Simulation summary

PBEsol+DMFT run on CuSrBaO2F2 [Cmcm, no. 63] finished: Sommerfeld constant = 2.177 mJ/(mol K²)
PBEsol+DMFT run on Ga4Mn [Im-3m, no. 229], +2% (111) biaxial strain, out-of-plane dimension fixed finished: Sommerfeld constant = 21.010 mJ/(mol K²) [expt.: Ga4Mn (Im-3m): Sommerfeld coefficient 9.15 mJ/(mol K²) (at low temperatures, by relaxation calorimetry, on several crystals glued together)]
PBEsol+DMFT run on NiCo3PdPt [R3m, no. 160] finished: Sommerfeld constant = 155.10 mJ/(mol K²)
PBEsol+DMFT run on AgMo3O8 [C2/m, no. 12] finished: Sommerfeld constant = 12.29 mJ/(mol K²)